| Compound | Symmetry | System | Theory | Remark | Result | experiment |
|---|---|---|---|---|---|---|
| Cu8 Zn1 | #139 | - | DFT-r2SCAN | - | electric field gradient Vzz at Zn -0.10 ×10²¹ V/m²; (Vxx − Vyy)/Vzz at the Zn site 0.00; magnitude of e²qQ/h at the Zn site 0.296 MHz; frequency of the uppermost Zn NQR line 0.089 MHz | - |
| Pm-3m SrTl(111) on R-3c Zr3O(0001) | - | - | r²SCAN+rVV10 | - | work of separation per unit area 2.30 J/m²; shortest interatomic distance across the interface 3.11 angstrom; work function difference (SrTl minus Zr3O) -0.803 eV | - |
| Bi2 Se3 | #11 | - | r²SCAN+rVV10 | - | bulk modulus 27 GPa | Bi2 Se3 (rhombohedral tetradymite, R-3m): bulk modulus 53 GPa (300 K, high-pressure powder XRD) |
| Al3 As2 Ga1 N2 | #8 | (010) biaxial strain, ε = -1.5% | DFT-PBEsol | - | atomic volume 15.3 A^3/atom | - |
| Cu4 Pd1 Ti1 | #216 | - | DFT-r2SCAN | - | real part ε1 of the complex permittivity for 633 nm light 5.9; imaginary part of the dielectric function at 633 nm 22 | - |
| Ba4Nb2O9 | P63/m | holes | HSE06+SOC | The holes are so heavy that they may hop rather than move in bands, which the calculation assumes | Seebeck coefficient at 300 K and a carrier concentration of 1e+18 cm⁻³ 744 μV/K; Seebeck coefficient at 300 K and a carrier concentration of 1e+19 cm⁻³ 546 μV/K; Seebeck coefficient at 300 K and a carrier concentration of 1e+20 cm⁻³ 348 μV/K; Seebeck coefficient at 300 K and a carrier concentration of 1e+21 cm⁻³ 153 μV/K | - |
| Al1 Bi1 Te1 Zn1 | #160 | - | r²SCAN+rVV10 | with spin-orbit coupling | energy above the lowest-energy combination of other phases 48 meV atom⁻¹ | - |
| Y3CrS6 | Pnnm | at 600 K | DFT-r2SCAN | - | cutoff frequency for 50% of the phonon heat transport in 100 nm grains 77 cm^-1; cutoff frequency for 90% of the phonon heat transport in 100 nm grains 178 cm^-1 | - |
| C2 S1 Y2 | #15 | - | DFT-r2SCAN | - | minimum C–C interatomic distance 1.32 angstrom; minimum Y–C interatomic distance 2.33 angstrom; minimum Y–S interatomic distance 2.82 angstrom | - |
| H3 Ni1 Pd11 Tl4 | #47 | double counting: fixed, bands: r2scan, kelvin: 600 | r²SCAN+DMFT at 600 K with a fixed double counting | - | magnetic-ion character at the poorer band edge in DMFT, set to 0 if gapless or if a wide band determines the gap 0.00 % | - |
| Hf2 Mg1 N4 Zr1 | #74 | - | DFT-r2SCAN | - | E_form -1.79 eV per atom | - |
| Al1 Co2 Mn1 | #225 | (001) biaxial strain, ε = +0.75% | PET-OMat-S (machine-learned potential) | - | E_strained − E_unstrained 1.188 meV atom⁻¹; average of the two in-plane principal stresses (tension taken as positive) 2.197 GPa | - |
| pyrargyrite (Ag3SbS3) | - | mobile electrons | r²SCAN+SOC | The undoped crystal's own electrons and holes change the coefficient by 10 μV/K or more up to 10¹⁸ per cm³ at 900 K, and the second set's often at heavier doping and lower temperature too. Those values hang on the gap, and on giving electrons and holes the same relaxation time. r2SCAN usually makes a gap too narrow. HSE06 gives these bands a gap of 1.44 eV | (PF/τ)_max (300 K) 13 ×10¹⁰ W/(m K² s); (PF/τ)_max (600 K) 32 ×10¹⁰ W/(m K² s); (PF/τ)_max (900 K) 47 ×10¹⁰ W/(m K² s) | - |
| Pd2 Rh1 S4 | #74 | - | DFT-r2SCAN | - | electron occupation of the 4d subshell per palladium atom 8.8; occupied Pd 4d band center relative to the Fermi level -3.49 eV; electron occupation of the 4d subshell per rhodium atom 7.8; occupied Rh 4d band center relative to the Fermi level -2.98 eV; electron occupation of the 3p subshell per sulfur atom 4.4; occupied S 3p band center relative to the Fermi level -4.17 eV | - |
| Ca1 Cr1 La1 O6 Ti1 | #7 | - | r²SCAN+U | - | electric field gradient Vzz at Ti 0.35 ×10²¹ V/m²; (Vxx − Vyy)/Vzz at the Ti site 0.96; magnitude of e²qQ/h at the Ti site 2.08 MHz; frequency of the uppermost Ti NQR line 0.402 MHz | - |
| ordered RuAs1.5P0.5 | #6 | - | DFT-r2SCAN | - | 44 component of the elastic stiffness tensor in Voigt notation 83.5 GPa; 55 component of the elastic stiffness tensor in Voigt notation 154 GPa; 66 component of the elastic stiffness tensor in Voigt notation 156 GPa; 15 component of the elastic stiffness tensor in Voigt notation -2.6 GPa; 25 component of the elastic stiffness tensor in Voigt notation -1.5 GPa; 35 component of the elastic stiffness tensor in Voigt notation -5.7 GPa | - |